Crystal & Space group & System & Functional & Result & experiment \\
\hline
La3AsO4(AsO4)(N3) & No. 1 & - & r2SCAN+rVV10 & volume per atom 14.5 Å³/atom & - \\
lithium niobite (LiNbO2) & No. 194 & under biaxial strain of -0.75% in the (0001) plane & LDA & theoretical min. direct gap 1.732 eV & - \\
U4Os7Ge6 & Im-3m & - & GGA-PBE & ρ 15.58 g/cm³; energy relative to competing phases -116 meV atom⁻¹; cohesive energy 6.60 eV/atom; density of states at the Fermi level 1.37 per eV per atom & - \\
ε-indium monoselenide & - & - & HSE06@PBE & theoretical E_g 0.93 eV & band gap 1.31 eV (4 K, near-band-edge photoluminescence peak) \\
Ti2Mo2CN & No. 119 & - & GGA-PBEsol & lowest optical phonon frequency at Γ (imaginary shown as negative) 136.3 cm^-1; phonon-limited basal-plane resistivity at 300 K 77.28 uOhm cm; ρ_c (phonon-limited, 300 K) 81.88 uOhm cm; electron-phonon coupling constant λ 0.759; conduction-electron mean free path at 300 K 1.726 nm & - \\
chromium(II,III) fluoride (Cr2F5) & No. 69 & - & r2SCAN+U & largest atom-resolved magnetic moment 2.91 μB; magnetization 0.00 T; energy gain of the FM state over the most stable alternative spin configuration -71.5 meV per magnetic atom & Cr2F5 (C2/c): ordered moment 3.59 μB (for Cr, 2 K, neutron powder diffraction) \\
RaBaNH & No. 166 & - & r2SCAN+rVV10 & net magnetization 0.00 Bohr magnetons per atom & - \\
MgCoAl2 & No. 63 & - & GGA-PBE & volume per atom 15.8 Å³/atom & - \\